Calculated properties

HSE06+D3(BJ) gives triclinic SbP3O4F4 (space group P1) a volume of 16 Å³/atom.

PET-OMat-S (machine-learned potential) predicts that orthorhombic AgRu2Al3In (space group Amm2) ((001) plane strained biaxially by +3.6%) has a volume of 16 Å³/atom.

HSE06+D3 gives hexagonal Cs2KBi (space group P6_3/mmc) a volume of 49 Å³/atom.

r2SCAN predicts that TiN (space group P-6m2) has a volume of 10 Å³/atom. In the lab, TiN (Fm-3m) shows a volume of 9.51 Å³/atom (diffraction).

PBEsol predicts that cubic platinum (space group Fm-3m) ((111) plane strained biaxially by +2.25%) has a volume of 15 Å³/atom. In experiments on unstrained Pt (Fm-3m), the volume is 15.09 Å³/atom (diffraction).

r2SCAN predicts that monoclinic LiTi2S4 (space group C2/m) has a volume of 18 Å³/atom.

r2SCAN predicts that monoclinic FePdSb2Te2 (space group P2_1) has a volume of 23 Å³/atom.

r2SCANh gives tetragonal Mg2Cr8Pd9Pt4Cu (space group P4/mmm) a volume of 15 Å³/atom.

r2SCAN predicts that TaNb2Cr2N5 (space group Imm2) (at 15 GPa) has a volume of 10 Å³/atom.

r2SCAN predicts that trigonal MgGeTeO6 (space group P312) has a volume of 11 Å³/atom.

r2SCAN+rVV10 gives monoclinic PrGaTe2 (space group P2_1/m) a volume of 29 Å³/atom.

PET-OMAD-S (machine-learned potential) predicts that YGe (space group P63/mmc) (started as NiAs type) has a volume of 25 Å³/atom.